DFT results

r2SCAN gives ScPo (space group R3̄m, #166) a volume of 28.0 Å³ per atom. When ScPo (P63/mmc) is measured, the volume is 26.50 Å³/atom (diffraction). r2SCAN+U predicts that Mo5O12F3 (space group P1) has a volume of 14.3 Å³ per atom. HISS predicts that Ca₂RhCuGa (space group Imm2, #44) (at 1.5 GPa) has a volume of 20.5 Å³ per atom. r2SCAN+U gives V₄O₃F₉ (space group P1, #1) a volume of 12.6 Å³ per atom.